mBEEF predicts that ordered K0.5Na0.5MgP [#99] has a volume per atom of 23 Å³/atom.
r²SCAN gives Sc6HfZr3 [P21/m] a volume per atom of 24 Å³/atom.
r²SCAN predicts that BaCaZn2Ga2 [P-3m1] has a volume per atom of 24 Å³/atom.
rVV10 predicts that C4H12AgN2O6 [#15] has a volume per atom of 9 Å³/atom.
r²SCAN predicts that La2Ni2In3 [C2/m] has a volume per atom of 23 Å³/atom.
OFR2 predicts that TaTe [#187] has a volume per atom of 21 Å³/atom.
HSE06+D3(BJ) predicts that TiSnPtSe6 [#156] (+2.4% biaxial strain in the (0001) plane) has a volume per atom of 22 Å³/atom.
SOGGA gives ordered In0.875Ga0.125Sb0.625As0.375 [#156] a volume per atom of 31 Å³/atom.
r²SCAN gives LuGaAl2O6 [R3m] a volume per atom of 10 Å³/atom.
rVV10 gives hcp Ti a volume per atom of 17 Å³/atom. Experiment gives it a volume of 17.66 Å³/atom (diffraction).
r2SCAN+U predicts that Ba4Cu3SnO9 [#223] has a volume per atom of 15 Å³/atom.
r²SCAN gives YPt2O6 [P-31m] a volume per atom of 13 Å³/atom.